First-principles data

intermetallic Cr₅Pt (space group Cmmm)
functional: DFT (PBEsol)
remark: doubtful; without LO-TO splitting
top zone-centre optical mode: 300 cm-1

intermetallic Mg₆PtAg (space group I4/mmm)
functional: HSE06 hybrid DFT
remark: without LO-TO splitting
top zone-centre optical mode: 276 cm-1

intermetallic YTi₂Mn₃ (space group P4/mmm)
functional: DFT (PBEsol)
remark: without LO-TO splitting
top zone-centre optical mode: 248 cm-1

Pb₂S₂SnTe (space group P3̄m1), at 6 GPa
functional: DFT (PBEsol)
remark: without LO-TO splitting
top zone-centre optical mode: 241 cm-1

Cl₅Cs₃I₂Sn₂ (space group I4/mmm)
functional: r²SCAN+rVV10
remark: has imaginary modes; without LO-TO splitting
top zone-centre optical mode: 195 cm-1

zinc metavanadate (ZnV₂O₆) (space group Amm2), -1% biaxial strain in the (001) plane
functional: DFT (PBEsol)
remark: without LO-TO splitting
top zone-centre optical mode: 1061 cm-1
experiment: unstrained ZnV2O6 (C2/m): highest zone-centre phonon = 914 cm⁻¹ (powder, Raman)

Bi₂Se₂Te (space group Immm)
functional: r²SCAN+rVV10
remark: has imaginary modes; without LO-TO splitting
top zone-centre optical mode: 144 cm-1
experiment: Bi2Se2Te (alloy, rhombohedral tetradymite, mixed Se/Te outer layers, R-3m): highest zone-centre phonon = 165 cm⁻¹ (Raman spectroscopy)

intermetallic HfAu₅Al (space group P4/mmm)
functional: DFT (PBEsol)
remark: without LO-TO splitting
top zone-centre optical mode: 292 cm-1

Al(OH)₂I·2H₂O (space group C2/c)
functional: r²SCAN+rVV10
remark: without LO-TO splitting
top zone-centre optical mode: 3734 cm-1

CuGe₄O₁₂Tb₂ (space group P1̄)
functional: r2SCAN meta-GGA
remark: without LO-TO splitting
top zone-centre optical mode: 882 cm-1

intermetallic Au₄Cu (space group I4/mmm)
functional: MACE-MPA-0 (machine-learned potential)
remark: without LO-TO splitting
top zone-centre optical mode: 179 cm-1

barium sulphate (BaSO₄) (space group Cmcm)
functional: r2SCAN meta-GGA
remark: without LO-TO splitting
top zone-centre optical mode: 1122 cm-1
experiment: BaSO4 (Pnma): highest zone-centre phonon = 1166 cm⁻¹ (295 K, Raman spectroscopy)

AsCa₄ClSSe (space group I4̄m2), +0.5% uniaxial strain along [100]
functional: r2SCAN meta-GGA
remark: without LO-TO splitting
top zone-centre optical mode: 230 cm-1

tantalum niobium boride (Ta₂NbB₄) (space group Immm)
functional: SevenNet-l3i5 (machine-learned potential)
remark: without LO-TO splitting
top zone-centre optical mode: 741 cm-1

cobalt arsenide (Co₅As) (space group Cmmm)
functional: DFT (PBEsol)
remark: without LO-TO splitting
top zone-centre optical mode: 293 cm-1

CH₅MnO₄P (space group Pnma)
functional: r²SCAN+rVV10
remark: without LO-TO splitting
top zone-centre optical mode: 3613 cm-1